First-principles data

DFT-HSE06 predicts that delta-HAlO₂ in Pmn2₁ has a calculated bandgap energy of 7.98 eV. r2SCAN+rVV10 predicts that the yttrium silver selenide YAgSe₂ in Pnma has a volume of 25.2 A^3/atom. DFT-HSE06 gives CrSI in F-43m a calculated E_g^dir of 2.04 eV. DFT-PBE predicts that dicobalt carbide (Co₂C) in P4₂/mnm has a density ρ of 7.73 g/cm3, an E_hull (compound itself excluded from the hull) of 127 meV atom⁻¹, a cohesive energy of 5.84 eV per atom and a density of states at the Fermi level of 0.94 per eV per atom. As measured, Co2C (Pnnm) has a density of 7.67 g/cm³ (X-ray density). HSE06+D3 predicts that the mercury platinum selenide HgPt₂Se₃ in P3̄m1 has a calculated bandgap energy of 0.00 eV. r2SCAN+D3 gives iodine pentoxide (I₂O₅) in P1̄ a calculated E_g^dir of 2.95 eV. DFT-PBE predicts that the scandium gallium nitride ScGaN₂ in R3̄m (using the ScInN₂ cell parameters) has a hole effective mass (harmonic mean over directions) of 0.604 mₑ. optB86b-vdW predicts that the cesium zinc antimonide CsZnSb in P6₃/mmc has a density ρ of 4.94 g/cm3 and an E_hull (compound itself excluded from the hull) of -73 meV atom⁻¹. DFT-r2SCAN gives intermetallic BaMg₃Pt₂ in P6/mmm a density ρ of 7.35 g/cm3, a cohesive energy of 3.73 eV per atom and a density of states at the Fermi level of 0.36 per eV per atom. r2SCAN+rVV10 predicts that 1T-Sc₂CCl₂ has a density ρ of 3.18 g/cm3 and a cohesive energy of 5.63 eV per atom. DFT-r2SCAN gives the niobium lead selenide Nb₂Pb₁₅Se₃ in P6̄m2 a volume of 28.6 A^3/atom. DFT-r2SCAN gives the copper magnesium oxide CuMgO₂ in Pmma a largest site-resolved magnetic moment of 0.56 Bohr magnetons, a spontaneous magnetization of 0.00 T and an E(lowest non-FM order) − E(FM) of -100 meV per magnetic atom. PET-MAD-S 1.6 (machine-learned potential) predicts that the magnesium molybdenum nitride MgMoN₂ in P6₃/mmc ((0001) biaxial strain, ε = +1%) has a volume of 9.8 A^3/atom. As measured, unstrained MgMoN2 (P63/mmc) has a volume of 9.68 Å³/atom (298 K, diffraction). r2SCAN+rVV10 gives the titanium tungsten nickel boride TiW₂NiB₃ in C2/m a net magnetic moment μ of 0.00 μB/atom. DFT-PBE gives the thorium antimonide Th₃Sb in Pm3̄m a density ρ of 11.42 g/cm3, a cohesive energy of 5.77 eV per atom and a density of states at the Fermi level of 1.74 per eV per atom. DFT-PBE predicts that cubic boron phosphide has a volume of 11.8 A^3/atom. Experimentally, it has a volume of 11.68 Å³/atom (diffraction). r2SCAN, averaged at 300 K gives MgSb₂O₄ in P2₁/c an avg. m_h* of 2.07 mₑ. rev-vdW-DF2 predicts that InScAsCl in R3m (at 2 GPa) has a calculated bandgap energy of 1.18 eV. r2SCAN+rVV10 predicts that SnCaRb₂Po₄ in P2/m has a density ρ of 6.12 g/cm3, an E_hull (compound itself excluded from the hull) of 120 meV atom⁻¹, a cohesive energy of 2.95 eV per atom and a density of states at the Fermi level of 0.27 per eV per atom. DFT-PBEsol predicts that the silver calcium yttrium selenide AgCa₂YSe₄ in I4/mmm has a density ρ of 5.08 g/cm3. linear response in PBEsol gives the tantalum beryllium boride TaBeB in P6̄m2 an electron-phonon coupling strength of 0.05. DFT-r2SCAN gives Tl3Cr4F13 in I4/mmm a density ρ of 6.39 g/cm3, an E_hull (compound itself excluded from the hull) of 125 meV atom⁻¹ and a cohesive energy of 4.15 eV per atom. AM05 gives AlBN₂ in P3m1 a static dielectric constant of 10.2. r2SCAN+U predicts that cubic rubidium nickel fluoride has a density ρ of 4.92 g/cm3 and an E_hull (compound itself excluded from the hull) of -18 meV atom⁻¹. In the lab, RbNiF3 (6H, P63/mmc) shows a density of 4.74 g/cm³ (powder, X-ray density, X-ray diffraction). r2SCAN+rVV10 predicts that the scandium tin chloride ScSn₃Cl₉ in R3̄ has a static dielectric constant of 18.4. r2SCAN+rVV10 gives Hg3Cd3Sb2Br6 in P-3m1 a volume of 31.8 A^3/atom. DFT-PBEsol predicts that TaMo₂C₂N in P3̄m1 has an average DOS within approximately ±0.2 eV of the Fermi level of 0.469 states/eV per atom, a G_VRH of 149.7 GPa, a VRH Young's modulus of 392.1 GPa, a stiffness matrix element C11 of 587.3 GPa, a stiffness matrix element C12 of 208.6 GPa and a stiffness matrix element C13 of 253.7 GPa. SevenNet-l3i5 (machine-learned potential) predicts that ZrHfCN(112̄0) in P3m1 (slab thickness = 6.4 Å) has a surface formation energy of 2.17 J m⁻². r2SCAN+U predicts that lithium manganese phosphate (LiMnPO₄) in Cc has a density ρ of 2.96 g/cm3. As measured, LiMnPO4 (lithiophilite, Pnma) has a density of 3.34 g/cm³ (specific gravity). r2SCAN+rVV10 predicts that La₃Ge₂Cl₃ in C2/m has a heat of formation of -1.89 eV per atom. DFT-r2SCAN gives the lithium copper hydride Li₂Cu₂H in R3̄m a lowest principal value of ρ_e-ph at 300 K from the r2SCAN functional of 4.06 micro-ohm cm, a resistivity anisotropy ρ_max/ρ_min (r2SCAN) of 9.39, a phonon-limited resistivity at 77 K from the Ziman formula (r2SCAN) of 0.83 micro-ohm cm, a phonon-limited (1/ρ)(dρ/dT) at T = 300 K from r2SCAN of 0.39 % per K, a Drude momentum relaxation time at T = 300 K calculated with r²SCAN of 21.8 fs and an unscreened plasma frequency ω_p from the r²SCAN functional of 6.23 eV. DFT-HSE06 gives the thallium silver gold sulfide TlAg₂AuS₂ in P3̄1m a calculated E_g^dir of 2.11 eV, a density ρ of 6.44 g/cm3 and an E_hull (compound itself excluded from the hull) of 32 meV atom⁻¹.